PBEsol run on ErAuCu₄ [No. 216], biaxial ε∥ = -1.2%, (001) plane finished: atomic volume = 14 A^3/atom
r2SCAN run on Y₃MnAl₃Si₂ [No. 189] finished: atomic volume = 19 A^3/atom
r2SCAN run on AgIn4F12 [I4/mmm] finished: atomic volume = 16 A^3/atom
r2SCAN run on Fe₂Ni₆Rh [No. 12] finished: atomic volume = 11 A^3/atom
r2SCAN run on LaPt₅ [No. 160] finished: atomic volume = 18 A^3/atom; vs experiment: LaPt5 (P6/mmm): volume = 18.42 Å³/atom (diffraction)
r2SCAN+D3(BJ) run on HgZnSi₂P₄ [No. 82] finished: atomic volume = 20 A^3/atom
r2SCAN+rVV10 run on LiTlTiTe₃ [No. 11] finished: atomic volume = 28 A^3/atom
r2SCAN run on Fe₂TiSi [No. 123] finished: atomic volume = 11 A^3/atom
r2SCAN run on Mg₃NiO₄ [No. 166] finished: atomic volume = 9 A^3/atom
LDA run on Ta₂NbMo₃ [No. 166] finished: atomic volume = 17 A^3/atom
PBEsol run on A15 V3Ga [Pm-3n], -1.5% biaxial strain in the (001) plane finished: atomic volume = 13 A^3/atom
r2SCAN run on Y₄Fe₄In [No. 12] finished: atomic volume = 22 A^3/atom
r2SCAN+SOC run on YbNi₄Cd [No. 216], biaxial ε∥ = -3%, (111) plane finished: atomic volume = 13 A^3/atom
PBEsol run on TiMoN₂ [No. 59] finished: atomic volume = 9 A^3/atom
r2SCAN run on Fe4Ge3As [Pm] finished: atomic volume = 14 A^3/atom
r2SCAN run on Ti₃BBi [No. 194] finished: atomic volume = 16 A^3/atom
r2SCAN run on SrMnS₂ [No. 14] finished: atomic volume = 23 A^3/atom
SevenNet-l3i5 (machine-learned potential) run on HfZr₂TiN₂ [No. 6] finished: atomic volume = 15 A^3/atom
r2SCAN run on TiAuZn [No. 187] finished: atomic volume = 16 A^3/atom
r2SCAN+D3(BJ) run on S [No. 15] finished: atomic volume = 25 A^3/atom; vs experiment: S (Fddd): volume = 25.76 Å³/atom (298 K, diffraction)
r2SCAN+U run on Tl₂MgCr₃F₁₂ [No. 166] finished: atomic volume = 15 A^3/atom
r2SCAN run on Ti₂Nb₈Rh [No. 12] finished: atomic volume = 17 A^3/atom
HSE06 run on orthorhombic Zr₃N₄ finished: atomic volume = 12 A^3/atom; vs experiment: Zr3N4 (I-43d): volume = 10.94 Å³/atom (diffraction)
PET-OMat-S (machine-learned potential) run on Zr₄TaGe₃ [No. 140] finished: atomic volume = 19 A^3/atom